Simulation summary

* CoPSe (No. 14), P = 3 GPa: SOGGA11 volume 15 Å³/atom
* Pt4CuAuIn2 (P4/nmm), 2 + 2 superlattice: PBEsol volume 16 Å³/atom
* black orthorhombic CsI₃Pb, (001)-plane biaxial strain: +0.5%: MACE-MPA-0 (machine-learned potential) volume 49 Å³/atom; vs expt.: unstrained CsI3Pb (Pnma): volume 44.51 Å³/atom (295 K, diffraction)
* Al2CS (P-4m2): r2SCAN volume 15 Å³/atom
* Sc-Ag compound ScAg₂ (No. 139): r2SCAN+D3 volume 18 Å³/atom
* N₁₄P₈Sr (No. 63): r2SCAN volume 12 Å³/atom
* HfNbSeTe₃ (No. 6): rVV10 volume 28 Å³/atom
* platinum selenide (PtSe) (No. 166): r2SCAN volume 20 Å³/atom
* Ba0.7Sr1.3CuO3 (Immm), random alloy: r2SCAN volume 15 Å³/atom
* Mg4Au5Sn (P4/mmm): r2SCAN volume 18 Å³/atom
* Cd2Hg2SeTe3 (Cm): Stillinger-Weber (force field) volume 32 Å³/atom
* CdGePo₄Tl₂ (No. 121): r2SCAN+rVV10 volume 33 Å³/atom
* AlHf₂N MAX phase (No. 194): LDA volume 15 Å³/atom
* potassium iridium sulfide (KIrS₂) (No. 164): LDA volume 19 Å³/atom
* strontium iridium antimonide (Sr₃IrSb₃) (No. 12): r2SCAN+rVV10 volume 30 Å³/atom
* Rb3U2NpTe6 (C2/m): r2SCAN+rVV10 volume 39 Å³/atom
* La3CuO5 (C2/m): r2SCAN volume 17 Å³/atom
* Ir-Ni-Cu-Ag compound IrNi₆CuAg₄ (No. 44): PBEsol volume 13 Å³/atom
* Ba-Sr-Ni compound BaSrNi₆ (No. 166), P = 6 GPa: r2SCAN volume 17 Å³/atom
* rhombohedral KNbO3 (R3m): SevenNet-l3i5 (machine-learned potential) volume 14 Å³/atom; vs expt.: KNbO3 (P4mm): volume 12.98 Å³/atom (diffraction)
* Mo3N (P6322): PET-OMat-S (machine-learned potential) volume 13 Å³/atom
* Cu-In-Sn compound Cu₆InSn (No. 187), superlattice period 1 + 1: PBEsol volume 14 Å³/atom
* chalcopyrite AgGaTe₂: r2SCAN volume 31 Å³/atom; vs expt.: volume 29.51 Å³/atom (diffraction)
* zirconium hafnium tin sulfide (ZrHfSnS₆) (No. 156): LDA volume 21 Å³/atom